- ordered NbSe₀.₅S₁.₅ (space group P-3m1): r²SCAN E_form -1.1 eV atom⁻¹
- PbFCl-type EuIF: r²SCAN E_form -3.0 eV atom⁻¹
- Hf₂Mo₂I₅Cl₉ (space group P1): r2SCAN+U E_form -1.4 eV atom⁻¹
- GaIr3Se5 (space group P21), no spin: r2SCAN+rVV10 E_form -0.4 eV atom⁻¹
- BeAl3ZrN5 (space group R3m): r²SCAN E_form -1.5 eV atom⁻¹
- NiAgCu₂ (space group P4/mmm): r²SCAN E_form 0.2 eV atom⁻¹
- Mo6BC2 (space group P-31m): r²SCAN E_form -0.1 eV atom⁻¹
- cubic LaTiO3 (space group Pm-3m): MACE-MPA-0 (machine-learned potential) E_form -3.3 eV atom⁻¹
- A15 Mo3Ga (space group Pm-3n): PET-OMat-S (machine-learned potential) E_form -0.1 eV atom⁻¹ [measured: formation enthalpy -66.4 kJ/mol (powder, high-temperature direct synthesis calorimetry)]
- SrSiF₆ (space group R-3m): r2SCAN+rVV10 E_form -3.9 eV atom⁻¹
- SrAg₂SiSe₄ (space group I-42m): HSE06 E_form -0.9 eV atom⁻¹
- LiPdSb (space group F-43m): r²SCAN E_form -0.6 eV atom⁻¹
- RbClF (space group I4/mmm): r²SCAN E_form -2.0 eV atom⁻¹
- Mn₂CrF₆ (space group P2₁/c): r2SCAN+rVV10 E_form -2.8 eV atom⁻¹
- Rb₂PtO₂ (space group Immm), nonmagnetic calculation: r²SCAN E_form -1.1 eV atom⁻¹
- Y₃Fe₂Co₇ (space group R-3m): r²SCAN E_form -0.1 eV atom⁻¹
- FeTaO4 (space group P2/c): r2SCAN+rVV10 E_form -2.5 eV atom⁻¹
- B2 MgAu (space group Pm-3m): PBEsol E_form -0.6 eV atom⁻¹
- Na₂Re₂BAs₂ (space group I4/mmm): r²SCAN E_form -0.1 eV atom⁻¹
- Na₂LiNdBi₂ (space group P3m1): r2SCAN+rVV10 E_form -0.7 eV atom⁻¹
- SnTaO₂F₃ (space group P-1): r2SCAN+rVV10 E_form -2.8 eV atom⁻¹
- Tl₂Hf₅Se₈Br₆ (space group P-3): r2SCAN+rVV10 E_form -1.5 eV atom⁻¹
- PbGe₂O₆ (space group C2/m): r²SCAN E_form -1.5 eV atom⁻¹
- PrPd₄Ag₅ (space group P4/mmm): r²SCAN E_form -0.3 eV atom⁻¹
- Ca2PdAs (space group Fm-3m): r²SCAN E_form -0.9 eV atom⁻¹
- Ir₂CuAl (space group P4/mmm): LDA E_form -0.4 eV atom⁻¹
- Heusler ScNi2Sn (space group Fm-3m): LDA E_form -0.6 eV atom⁻¹
- Li₂CaNi₆Rh₃ (space group R-3m): PBE E_form 0.0 eV atom⁻¹
- RbTl₂(IO₃)₂I (space group Cm): r²SCAN E_form -0.8 eV atom⁻¹
- Ru₂Os₅B₄ (space group R-3m): r²SCAN E_form -0.2 eV atom⁻¹
- LuGe3 (space group Cmcm): r2SCAN+rVV10 E_form -0.4 eV atom⁻¹
- Fe₂CoRh (space group Fm-3m): r²SCAN (remark: doubtful: it includes the strain energy of another functional's geometry) E_form -0.2 eV atom⁻¹